Calculations on triclinic C16H18Se2 (#2) with r2SCAN+rVV10 shifted to the HSE06 gap yield a direct absorption onset at α = 1 μm⁻¹ of 3.76 eV, a calculated optical absorption onset relative to E_g of 0.09 eV, a direct absorption onset at α = 10 μm⁻¹ of 4.58 eV, an α_dir(589 nm) of 0.00 per μm and a theoretical maximum power conversion efficiency of a 0.5 μm thick solar cell from direct absorption of 0.4 %.
With CHGNet 0.3.0+D3(BJ) (machine-learned potential), we obtain for dimorphite (As4S3) (#62) (under 1.5 GPa pressure) (remark: doubtful: it relaxed to a cell whose proportions differ from the given one's by over 8%) a V/N of 20.2 Å3/atom. When As4S3 (Pnma) at ambient pressure is measured, the volume is 26.08 Å³/atom (diffraction).